DFT results

compound  symmetry  system  experiment  functional  remark  result
Mg2RuSi  P63/mmc, hexagonal  -  -  DFT-r2SCAN  -  interband ε2 (3 eV) 8.9; interband ε2 (5 eV) 8.3
Fm-3m Cs2TeCl6(100)/C2/c GdNbO4(010) stack  -  -  -  r²SCAN+rVV10  -  work of separation 0.276 J/m²; shortest distance across 2.97 Å; interface dipole -1.38 eV
S  P3221, trigonal  +1.5% uniaxial strain along [0001]  unstrained S (Fddd): volume = 26.15 Å³/atom (293 K, diffraction)  DFT (LDA)  doubtful: it relaxed to a cell whose proportions differ from the given one's by over 8%  volume 21.5 Å³/atom
CaNi2SiAs  I4mm, tetragonal  -  -  DFT-r2SCAN  -  plasma frequency 4.41 eV; rms Fermi velocity 4.34 ×10⁵ m/s; resistivity times mean free path 11.9 ×10⁻¹⁶ Ω m²; lowest plasma frequency 4.17 eV; highest plasma frequency 4.87 eV; resistivity times mean free path along best axis 11.1 ×10⁻¹⁶ Ω m²
Mg5CdO6  C2/m, monoclinic  p-type carriers  -  r²SCAN with spin–orbit coupling  -  Seebeck coefficient at 300 K (doping 1e+18 per cm³) 564 μV/K; Seebeck coefficient at 300 K (doping 1e+19 per cm³) 367 μV/K; Seebeck coefficient at 300 K (doping 1e+20 per cm³) 182 μV/K; Seebeck coefficient at 300 K (doping 1e+21 per cm³) 58 μV/K
Fr2Zn2Se3  C2/m, monoclinic  -  -  r²SCAN+rVV10  -  mean Bader charge (Fr) 0.78 e; mean Bader charge (Zn) 0.81 e; mean Bader charge (Se) -1.06 e
YMgIn  P-62m, hexagonal  -  -  DFT-r2SCAN  -  bulk modulus 58 GPa
Mo2Sb2O11  R-3m  electrons  -  r²SCAN with spin–orbit coupling  -  highest power factor over relaxation time (300 K) 6.7 ×10¹⁰ W/(m K² s); highest power factor over relaxation time (600 K) 16 ×10¹⁰ W/(m K² s); highest power factor over relaxation time (900 K) 21 ×10¹⁰ W/(m K² s)
CaLa3Ir8  R3m, rhombohedral  -  -  DFT-r2SCAN  -  permittivity at 633 nm (ε1) -13; permittivity at 633 nm (ε2) 36
amorphous Al62P25Na13 oxide  -  -  -  r²SCAN+rVV10  a learned potential made the glass  density 2.71 g/cm³
Ga5As3Te3  Pmm2, orthorhombic  -  -  DFT-r2SCAN  -  formation energy -0.41 eV/atom
Y2CoPtSi4  Amm2, orthorhombic  -  -  DFT-r2SCAN  -  states at Fermi level with spin-orbit coupling 0.41 per eV per atom; cohesive energy with spin-orbit coupling 5.46 eV/atom
MgPd2Sn2  Pmmn  -  -  DFT-r2SCAN  -  bulk modulus 99 GPa
Al2O3/Sc interface  -  -  -  r²SCAN with HSE06 band edges  a learned potential made the glass; doubtful  hole barrier 4.902 eV
MgThSe3  Cmcm  -  -  DFT-r2SCAN  -  field gradient Vzz (Mg) -1.66 ×10²¹ V/m²; field gradient's asymmetry (Mg) 0.04; quadrupole coupling size (Mg) 7.99 MHz; highest NQR line (Mg) 2.40 MHz; field gradient Vzz (Th) -17.6 ×10²¹ V/m²; field gradient's asymmetry (Th) 0.38
Bi6GeTe10  R-3m, rhombohedral  -  -  r²SCAN+rVV10 shifted to the HSE06 gap  -  refractive index at 589 nm (across c) 7.20; refractive index at 589 nm (along c) 7.82